Calculated properties

| Formula | Space group | System | Theory | Result | experiment |
|---|---|---|---|---|---|
| Sn₆NiCa₂ | Amm2 | - | DFT-r2SCAN | Drude plasma energy ħΩ_p 4.54 eV; RMS Fermi velocity 7.04 ×10⁵ m/s; ρλ 18.2 ×10⁻¹⁶ Ω m²; smallest principal plasma frequency 2.11 eV; largest principal plasma frequency 5.53 eV; product of resistivity and electron mean free path along the most favourable axis 12.8 ×10⁻¹⁶ Ω m² | - |
| InCu₅Pd₆ | Cmmm | - | DFT-r2SCAN | average volume of palladium atoms by Bader partitioning 16.1 Å^3; average volume of copper atoms by Bader partitioning 11.2 Å^3; average volume of indium atoms by Bader partitioning 13.8 Å^3 | - |
| Ag₆SiO₈S | I4₁/amd | - | DFT-r2SCAN | bulk modulus B_0 86 GPa | - |
| MgK₂CsF₅ | Immm | - | DFT-r2SCAN | Bader partial charge averaged over Cs sites 0.90 e; Bader partial charge averaged over K sites 0.88 e; Bader partial charge averaged over Mg sites 1.79 e; Bader partial charge averaged over F sites -0.89 e | - |
| TiPdAu | I4mm | -1.5% biaxial strain in the (110) plane | DFT-HSE06 | average volume per atom 15.5 Å3/atom | - |
| ScAsO₃ | R-3 | - | r2SCAN+rVV10 | E_exf 14.4 meV Å⁻² | - |
| IrNiCl₅ | C2/c | - | r2SCAN+U+rVV10 | calculated density 4.79 g/cm^3; energy above the convex hull of competing phases 7 meV/atom | - |
| CS₁₄ | R-3m | at 1.5 GPa | DFT (LDA) | average volume per atom 20.2 Å3/atom | CS14 (R-3m) at ambient pressure: volume 25.30 Å³/atom (diffraction) |
| Au3In4 | C2/m | - | DFT-r2SCAN | elastic stiffness constant C46 3.5 GPa | - |
| Cu₂Pd₂Nb | C2/m | - | DFT-r2SCAN | λ_dip (reflectance) 540 nm; reflectivity at the bottom of the spectral dip 53 % | - |
| β-MoSi₂ | P6₂22 | - | DFT-r2SCAN | direction-averaged coefficient of linear thermal expansion (CLTE) at room temperature 7.2 ppm/°C; average linear thermal expansion coefficient between 300 and 1000 K 8.1 ppm/°C; coefficient of thermal expansion at room temperature in the full quasiharmonic approximation 7.4 ppm/°C; mode-averaged Grüneisen parameter ⟨γ⟩ at room temperature 1.78; thermal pressure slope α_V·K_T at room temperature 4.7 MPa/K; zero-point volume expansion 0.52 % of volume | MoSi2 (tetragonal, I4/mmm): linear thermal expansion coefficient 8.5 10⁻⁶/K (298 to 1273 K) |
| Os₂BiK₃O₉ | P-3m1 | - | DFT-r2SCAN | η of the EFG at Bi 0.00 | - |